First-principles data

Crystal; Space group; Case; Method; Result; experimental value
trigonal BaMg2Bi2; P-3m1; -; PBE; volume 34.9 Å³ per atom; volume 33.63 Å³/atom (diffraction)
monoclinic GeSi3O8; C2; V_O[0] (site 1 of 4), simulation box of 24 atoms; HSE06@PBE; "theoretical widest gap near the Fermi level 6.204 eV; theoretical gap between filled and empty levels 6.204 eV"; -
Tl2ZrCl6; P21/c; -; HSE06; theoretical least direct gap 4.34 eV; -
tetragonal Be5P4N10; P-4; -; PBE; "density 3.24 g/cm³; energy above competing phases 74 meV/atom; cohesive energy 5.28 eV/atom"; -